Simulation summary

formula & symmetry & system & theory & remark & result & observed \\
\hline
CaCuSn & Pnma & - & r2SCAN & - & reflectance (450 nm) 53 %; reflectance (550 nm) 52 %; reflectance (633 nm) 44 %; reflectance (650 nm) 43 % & - \\
CdYAsSe & R3m & - & r2SCAN & - & volume 32 Å³ per atom & - \\
Lu$_{2}$Cu$_{2}$O$_{2}$SeS & P4mm & - & r2SCAN & - & electrons per atom (filled shells, O 2p) 4.9; band centre from the valence band top (filled shells, O 2p) -4.27 eV; electrons per atom (filled shells, Se 4p) 4.9; band centre from the valence band top (filled shells, Se 4p) -3.39 eV; electrons per atom (filled shells, S 3p) 4.9; band centre from the valence band top (filled shells, S 3p) -4.20 eV & - \\
SrNb$_{2}$O$_{6}$ & P2$_{1}$/c & - & HSE06 & - & theoretical least direct gap 4.53 eV & band gap 4.18 eV (powder, UV-vis diffuse reflectance absorption edge) \\
DyPtAs & P6$_{3}$/mmc & - & r2SCAN & 4f levels left out & theoretical band gap 0.0 eV & - \\
Ca2Au6Zn3 & R-3c & - & r2SCAN & - & states at the Fermi level per eV per atom of its element (Ca 3d) 0.30; states at the Fermi level per eV per atom of its element (Au 5d) 0.051; states at the Fermi level per eV per atom of its element (Zn 3d) 0.007 & - \\
RbAcSnSe$_{3}$ & P2$_{1}$/m & - & r2SCAN+rVV10 & - & formation energy -1.5 eV per atom & - \\
AuPd & Pmmn & - & r2SCAN & - & bulk modulus 169 GPa & - \\
Sr15Ta8MoO24N8 & P1 & - & r2SCAN & the magnetic order is undecided & largest atomic moment 1.94 μB; magnetisation 0.06 T; lead of parallel spins over the best other order 0.0 meV per magnetic atom & - \\
Tl$_{2}$BaSnTe$_{4}$ & I$\bar{4}$2m & - & HSE06 & - & theoretical least direct gap 1.00 eV; theoretical band gap with spin-orbit coupling 0.70 eV; theoretical least direct gap with spin-orbit coupling 0.94 eV & - \\
Sr$_{2}$CN$_{2}$F$_{2}$ & P$\bar{3}$m1 & - & optB88-vdW & - & lowest optical phonon at the zone centre (negative if imaginary) 68.10 cm⁻¹ & - \\
CuSiO$_{3}$ & Pmma & - & HSE06 & - & sizes of the largest moments within atomic spheres (Cu) 0.77 μB & - \\
Ca12Si3O16(OH)4 & P42/n & - & PBEsol & - & density 3.15 g/cm³ & - \\
Mn$_{2}$TaGe & I4/mmm & - & r2SCAN & - & unscreened plasma energy of free electrons 3.11 eV; least unscreened plasma energy over polarisations 2.96 eV; lowest plasmon 19.38 eV; plasmonic quality −ε1/ε2 at 633 nm 0.03; sunlight absorbed by an opaque piece 41 %; daylight through a 10 nm film 19 % & - \\
Na$_{2}$MoF$_{5}$ & C2/c & - & HSE06 & - & theoretical band gap 4.0 eV & - \\
PtAu$_{3}$In$_{2}$ & C2/m & - & LDA & - & density of states within about 0.4 eV of the Fermi level 0.319 states/eV per atom & - \\
NH$_{4}$AlI$_{4}$ & I4$_{1}$/a & - & r2SCAN+rVV10 & - & theoretical band gap 3.4 eV & - \\
BaMg2RhGa & P4/mmm & - & r2SCAN & - & interband ε2 (0.5 eV) 11; interband ε2 (0.75 eV) 13; interband ε2 (1 eV) 8.4; interband ε2 (1.25 eV) 6.5; interband ε2 (1.5 eV) 7.8; interband ε2 (2 eV) 12 & - \\
MnNiAl$_{2}$ & P4/mmm & - & LAK & - & density of states within about 0.4 eV of the Fermi level 0.471 states/eV per atom; spin polarisation near the Fermi level -10.80 %; largest spin moment on one atom 3.385 μB & - \\
Be$_{4}$B & P4/nmm & - & BLYP & - & isotropic shear modulus 145 GPa; isotropic Young's modulus 320 GPa; isotropic Poisson's ratio 0.106; elastic constant C11 355 GPa; elastic constant C12 -8.1 GPa; elastic constant C13 54.0 GPa & shear modulus 135 GPa (ceramic, contains BeO and BeB2 impurities and some porosity), Poisson's ratio 0.094 (ceramic, 1.5% voids) \\
Ru$_{0.267}$Ni$_{0.733}$Al & Pm$\bar{3}$m & randomly substituted solid solution & r2SCAN & - & formation energy -0.7 eV per atom & - \\
Ca$_{2}$Al$_{2}$Sn$_{2}$O$_{9}$ & Pbcn & chromium on the tin site (Cr$_\text{Sn}$), in the growth that favours it most & r2SCAN with HSE06 band edges & - & formation energy with Fermi level at valence band top (charge +2) -2.14 eV; formation energy with Fermi level at valence band top (charge -1) 3.57 eV & - \\
melt-quenched amorphous Te$_{83}$Sb$_{10}$Se$_{7}$ & - & - & r2SCAN+rVV10 & a learned potential made the glass & density 5.729 g/cm³; Young's modulus 19.621 GPa; mean coordination 2.383; mean bond length 2.844 Å; formation energy 0.083 eV/atom & - \\
Ba$_{12}$SrCa$_{3}$Ru$_{8}$O$_{36}$ & P$\bar{3}$m1 & - & r2SCAN & - & nearest neighbours (Ru–O) 1.87 Å; nearest neighbours (Ca–O) 2.24 Å; nearest neighbours (Sr–O) 2.39 Å; nearest neighbours (Ba–O) 2.78 Å & - \\